Crystal; Symmetry; Case; Method; Remark; Mean atomic volume [Å³ per atom]; observed
Zr2S3Se; Fmm2; -; HSE06+D3(BJ); -; 17.9; -
tetragonal Ba2Zn4Ga3Al; P-4m2; -; r2SCAN; -; 22.0; -
orthorhombic TiCo; Pnma; -; r2SCAN; -; 13.0; -
ScIr2Sn2; Pmmn; -; r2SCAN; -; 19.3; -
monoclinic C4H3RuO4P; Cc; -; r2SCAN+rVV10; -; 14.1; -
Sr2AlRuO6; R-3m; -; r2SCAN; -; 12.0; -
La5Si; Cmmm; -; r2SCAN+D3(BJ)-ATM; -; 31.0; -
tetragonal Pb2RuTaO6; P4/mmm; -; r2SCAN; -; 13.0; -
monoclinic Y2V2CSi2; C2/m; -; PET-OMat-S (machine-learned potential); -; 16.9; -
hexagonal Mn3N; P6322; -; r2SCAN+rVV10; not the ground state; 11.4; -
BaSn2BrF5; P4/nmm; -; r2SCAN; -; 18.3; -
orthorhombic C3H8MgN2O6; P212121; -; r2SCAN+rVV10; -; 9.9; volume = 10.10 Å³/atom (292 K, diffraction)
hexagonal CoB (cobalt monoboride); P63/mmc; -; LDA; -; 7.8; CoB (Pnma): volume = 7.86 Å³/atom (diffraction)
Ba6AgI5; C2/m; -; r2SCAN+rVV10; -; 42.1; -
rhombohedral Cr2(PO4)3; R-3; -; r2SCAN+U; -; 12.3; -
rhombohedral LaClBrI; R3m; -; HSE06+D3; -; 35.5; -
TiPd2Ag; P4/mmm; -; r2SCAN; -; 15.7; -
cubic Cu3As (tricopper arsenide); Pm-3m; -; TPSSh; -; 23.7; Cu3As (P-3c1): volume = 13.48 Å³/atom (diffraction)
tetragonal Sr2Ca2Bi2Se; I4/mmm; at 4 GPa; r2SCAN+rVV10; -; 32.4; -
triclinic C10H13NO6; P1; -; r2SCAN+rVV10; -; 8.6; -
tetragonal Al2Te4Se; I4/m; -; r2SCAN; -; 31.6; -
hexagonal La6CuIn2; P-62m; -; r2SCAN; -; 32.0; -
rhombohedral TiGe3N5; R-3m; -; r2SCAN; -; 11.9; -
La3In2Al; P-3m1; -; PBEsol; -; 28.6; -
SrCa3Si4; Pmm2; -; r2SCAN; -; 24.7; -
tetragonal CdZnGe2As4; I-4; -0.8% uniaxial strain along [001]; PBEsol; -; 23.7; -
rhombohedral SbTe; R-3m; -; r2SCAN+D4; -; 31.7; -
rhombohedral CsRb2SbF6; R3; -; CAM-B3LYP; -; 22.2; -
quartz (silica); P3221; -; MACE-MPA-0 (machine-learned potential); -; 13.4; volume = 12.56 Å³/atom (298 K, diffraction)
tetragonal MgInAlSnSb4; I-4; -; r2SCAN; -; 33.4; -
orthorhombic Cs2CdPb; Cmcm; -; HSE06+D3; -; 44.0; -
La2Pd4GaAl3; P-4m2; -2.4% uniaxial strain along [001]; r2SCAN+SOC; -; 19.6; -